Computed values

compound, space group, system, theory, remark, top zone-centre optical mode [cm^-1], measured
cubic La2Pd2O7, "Fd-3m, cubic", -, PET-MAD-S 1.6 (machine-learned potential), without LO-TO splitting, 544, -
monoclinic Fe2C2N3H3F5, "C2/c, monoclinic", -, r2SCAN, without LO-TO splitting, 3319, -
cubic ordered Cd0.75Zn0.25Se, "P-43m, cubic", -, HSEsol, without LO-TO splitting, 199, -
orthorhombic Mg2CdTeSe2, "Cmc21, orthorhombic", -, r2SCAN+rVV10, without LO-TO splitting, 295, -
tetragonal Ca4Al4P4CN3, "I4mm, tetragonal", -, SevenNet-l3i5 (machine-learned potential), without LO-TO splitting, 820, -
trigonal silver orthophosphate, "P-3m1, trigonal", -0.5% strain applied along the [11-20] axis, PBEsol, without LO-TO splitting, 974, -
orthorhombic Na3HF2, "Immm, orthorhombic", "+1.6% [001] uniaxial strain, lateral dimensions fixed", PBEsol, without LO-TO splitting, 794, -
triclinic K2SnSe3, "P-1, triclinic", -, r2SCAN+rVV10, without LO-TO splitting, 269, -
rock-salt gallium(II) telluride, -, +2.25% isotropic strain within the (001) plane, optPBE-vdW, without LO-TO splitting, 98, unstrained GaTe (C2/m): highest zone-centre phonon 284 cm⁻¹ (Raman scattering)
monoclinic KAgCdS2, "P2/c, monoclinic", -, PET-OMAD-S (machine-learned potential), without LO-TO splitting, 344, -
cubic dinickel silicide, "Fm-3m, cubic", -, r2SCAN, without LO-TO splitting, 406, -
monoclinic AgSeF5, "Cc, monoclinic", -, r2SCAN, has imaginary modes; without LO-TO splitting, 685, -
cubic TiOsIrIn, "F-43m, cubic", -, PBEsol, without LO-TO splitting, 217, -
VOF3, Pc, -, r2SCAN+rVV10, without LO-TO splitting, 1012, -
Z-phase TaCrN, "P4/nmm, tetragonal", +1% isotropic strain within the (100) plane, PBEsol, without LO-TO splitting, 585, -
LN-type zinc metatitanate, -, -, r2SCANh, without LO-TO splitting, 801, -